{"compound": "Zn3In2O6", "space_group": "P21/m", "method": "r2SCAN shifted to the HSE06 gap", "n(0)": 1.98, "optical permittivity ε_opt": 3.90, "n(589 nm)": 2.07, "double refraction at long wavelengths": 0.028, "birefringence at a wavelength of 589 nm": 0.044, "energy at which direct absorption first reaches 1 per micrometre [eV]": 2.44}
{"compound": "rhombohedral SbI3", "space_group": "R-3", "method": "r2SCAN shifted to the HSE06 gap with spin–orbit coupling", "n(0)": 2.84, "optical permittivity ε_opt": 8.05, "n(589 nm)": 3.56, "double refraction at long wavelengths": 0.107, "birefringence at a wavelength of 589 nm": 0.374, "energy at which direct absorption first reaches 1 per micrometre [eV]": 2.27, "measured": "refractive index 2.78 (at 589 nm, 298 K), electronic permittivity 5.3 (in the basal plane), size of the birefringence 0.46 (single crystal, at 700 nm, 295 K, uniaxial negative)"}
{"compound": "LuScO2I2", "space_group": "C2/m", "method": "r2SCAN+rVV10 shifted to the HSE06 gap", "n(0)": 2.10, "optical permittivity ε_opt": 4.41, "n(589 nm)": 2.16, "double refraction at long wavelengths": 0.075, "birefringence at a wavelength of 589 nm": 0.086, "Abbe number Vd": 24}
{"compound": "LiMn2TiO6", "space_group": "P1", "method": "r2SCAN+U shifted to the HSE06 gap", "n(0)": 2.47, "optical permittivity ε_opt": 6.11, "n(589 nm)": 2.76, "double refraction at long wavelengths": 0.117, "birefringence at a wavelength of 589 nm": 0.209, "energy at which direct absorption first reaches 1 per micrometre [eV]": 1.90}
{"compound": "(C8H12N2)(C2H2O4)", "space_group": "P-1", "method": "r2SCAN+rVV10 shifted to the HSE06 gap", "n(0)": 1.70, "optical permittivity ε_opt": 2.88, "n(589 nm)": 1.73, "double refraction at long wavelengths": 0.247, "birefringence at a wavelength of 589 nm": 0.286, "Abbe number Vd": 27}
{"compound": "AgCuBr4", "space_group": "C2/c", "method": "r2SCAN+rVV10 shifted to the HSE06 gap", "n(0)": 3.72, "optical permittivity ε_opt": 13.8, "double refraction at long wavelengths": 3.380, "birefringence at a wavelength of 589 nm": 1.043, "energy at which direct absorption first reaches 1 per micrometre [eV]": 1.10, "calculated energy difference ΔE (absorption onset minus band gap) [eV]": 0.11}
{"compound": "BaPb2IF5", "space_group": "P4/nmm", "method": "r2SCAN shifted to the HSE06 gap with spin–orbit coupling", "n(0)": 2.02, "optical permittivity ε_opt": 4.07, "n(589 nm)": 2.10, "double refraction at long wavelengths": 0.066, "birefringence at a wavelength of 589 nm": 0.092, "Abbe number Vd": 15}
{"compound": "Sr2HfVO6", "space_group": "C2/m", "method": "r2SCAN+U shifted to the HSE06 gap", "n(0)": 2.11, "optical permittivity ε_opt": 4.44, "n(589 nm)": 2.18, "double refraction at long wavelengths": 0.087, "birefringence at a wavelength of 589 nm": 0.113, "energy at which direct absorption first reaches 1 per micrometre [eV]": 2.55}
{"compound": "Co2Mn3S8", "space_group": "C2/m", "method": "r2SCAN shifted to the HSE06 gap", "n(0)": 3.73, "optical permittivity ε_opt": 13.9, "n(589 nm)": 3.90, "double refraction at long wavelengths": 0.749, "birefringence at a wavelength of 589 nm": 0.723, "energy at which direct absorption first reaches 1 per micrometre [eV]": 1.32}
{"compound": "CuCdF4", "space_group": "I4/mcm", "method": "r2SCAN shifted to the HSE06 gap", "n(0)": 1.55, "optical permittivity ε_opt": 2.40, "n(589 nm)": 1.56, "double refraction at long wavelengths": 0.026, "birefringence at a wavelength of 589 nm": 0.028, "Abbe number Vd": 75}
{"compound": "Hg3USe2F6", "space_group": "C2/m", "method": "r2SCAN+rVV10 shifted to the HSE06 gap", "n(0)": 2.51, "optical permittivity ε_opt": 6.30, "n(589 nm)": 2.38, "double refraction at long wavelengths": 0.399, "birefringence at a wavelength of 589 nm": 0.569, "energy at which direct absorption first reaches 1 per micrometre [eV]": 0.96}
{"compound": "Ca5Si2Te2", "space_group": "Cmce", "method": "r2SCAN+rVV10 shifted to the HSE06 gap", "n(0)": 3.06, "optical permittivity ε_opt": 9.37, "n(589 nm)": 3.80, "double refraction at long wavelengths": 0.130, "birefringence at a wavelength of 589 nm": 0.232, "energy at which direct absorption first reaches 1 per micrometre [eV]": 1.63}